Simulation summary

| Formula | Space group | Theory | Result | experimental value |
|---|---|---|---|---|
| CaRu2Zn3 | P6/mmm, No. 191 | r2SCAN | L* 77; CIELAB a* 1; CIELAB yellow-blue coordinate b* 3; C* 3 | - |
| gamma′-Fe4N | Pm-3m, No. 221 | MS-B86bl | cell volume per atom 10.9 Å³/atom | Fe4N (P-43m): volume = 10.89 Å³/atom (diffraction) |
| Ba2Pt2Ag | Immm | r2SCAN | 5d-projected local density of states at the Fermi level per eV per barium atom 0.31; 5d-projected local density of states at the Fermi level per eV per platinum atom 0.17; 4d-projected local density of states at the Fermi level per eV per silver atom 0.037 | - |
| TiP2S6 (100) (Fdd2) covered by GaN (11-20) (P6_3mc) | - | r²SCAN+rVV10 with HSE06 band edges | valence band offset (GaN relative to TiP2S6) 0.22 eV; conduction band offset (GaN relative to TiP2S6) 1.09 eV | - |